crystal & symmetry & system & theory & remark & result & measured \\
\hline
Mn5O4 & C222 & - & DFT (r2SCAN) & - & highest magnetic moment on any atom 3.80 μ_B; saturation magnetization 0.00 T; E(lowest non-FM order) − E(FM) -361 meV per magnetic atom & - \\
ThOBr$_{2}$ & R3m & - & r2SCAN+rVV10 & - & barrier height for layer gliding 1.05 meV/Å^2 & - \\
LiIrIn$_{2}$ & Fm$\bar{3}$m & - & DFT (PBEsol) & - & N(E) within ~0.2 eV of E$_{F}$ 0.364 states/eV per atom; Fermi-surface average of v$_{F}$ 8.953 10⁵ m/s; shear modulus (VRH average) 43.65 GPa; E$_{VRH}$ 116.6 GPa; elastic stiffness constant C$_{11}$ 143.1 GPa; elastic stiffness constant C$_{12}$ 106.3 GPa & - \\
KTcSe$_{4}$ & I4$_{1}$/a & - & LAK & doubtful: it includes the strain energy of another functional's geometry & ΔE$_{f}$ -0.47 eV atom⁻¹ & - \\
Y$_{2}$CI & P6$_{3}$/mmc & - & DFT (r2SCAN) & - & ΔE$_{f}$ -0.94 eV atom⁻¹ & - \\
Heusler LuPd$_{2}$In & - & - & DFT (r2SCAN) & - & modulus of elasticity in shear 41 GPa; Young's modulus 111 GPa & - \\
Li$_{4}$Rh$_{3}$Ge & Pmn2$_{1}$ & - & DFT (r2SCAN) & - & magnetic moment 0.00 μ_B/atom & - \\
bcc K & - & at a pressure of 4 GPa & DFT (PBEsol) & - & volume per atom 44.8 Å3/atom & K (Im-3m) at ambient pressure: volume = 72.23 Å³/atom (78 K, diffraction) \\
cubic double perovskite Pb$_{2}$ScTaO$_{6}$ & - & - & DFT (r2SCAN) & - & density ρ 9.10 g/cc; cohesive energy 6.04 eV atom⁻¹ & - \\
Ca$_{2}$FeO$_{3}$I & P4/nmm & - & r2SCAN+U+rVV10 & - & E$_{exf}$ 16.6 meV/Å^2; exfoliation energy excluding the vdW contribution 3.1 meV/Å^2 & - \\
rock salt BaS & - & - & revTPSS & - & volume per atom 33.1 Å3/atom & volume = 32.58 Å³/atom (diffraction) \\
NaNGeO & R3m & - & DFT (PBE) & - & orientationally averaged effective hole mass (harmonic average) 1.449 m_e & - \\
Ta2MoAu & Fm-3m & (111) surface & r2SCAN+rVV10 & - & WF 4.26 eV & - \\
NaSnF3 & P63mc & - & DFT (r2SCAN) & - & static relative permittivity 5.1 & - \\
Ta$_{2}$Hf$_{2}$CN$_{3}$ & P$\bar{6}$m2 & zirconium-for-hafnium substitution, on 1 of 8 sublattice sites & DFT (PBE) & - & substitution energy E$_{sub}$ -0.02 eV & - \\
NbBO4 & I41/amd & - & optB86b-vdW & - & volume per atom 8.9 Å3/atom & volume = 8.81 Å³/atom (diffraction) \\
YPtAl & Pnma & - & DFT (r2SCAN) & - & magnetic moment 0.00 μ_B/atom & - \\
TcO(SeO$_{3}$) & C2/m & - & r2SCAN+rVV10 & - & highest magnetic moment on any atom 1.26 μ_B; saturation magnetization 0.00 T & - \\
Au & Fm-3m & - & PW91 & - & volume per atom 18.2 Å3/atom & volume = 16.88 Å³/atom (293 K, diffraction) \\
NiAs-type NbS & P63/mmc & - & DFT (PBEsol) & - & resistivity ρ at 300 K 34.5 uOhm cm & - \\
Ca$_{2}$Mn$_{4}$As$_{3}$P & P4mm & - & r2SCAN+rVV10 & - & ΔE$_{f}$ -0.85 eV atom⁻¹ & - \\
Cu2Au & Pnma & - & DFT (r2SCAN) & - & magnetic moment 0.00 μ_B/atom & - \\
Ga2TeSe4 & I4/m & - & DFT (r2SCAN) & - & ion-clamped dielectric constant 9.13 & - \\
Na$_{2}$PtO$_{2}$ & Immm & - & G0W0@r2SCAN (with r2SCAN's spin-orbit coupling added) & - & calculated smallest direct gap from G0W0 with spin-orbit coupling 3.73 eV; calculated difference between the direct and fundamental band gaps (G0W0+SOC) 0.17 eV & - \\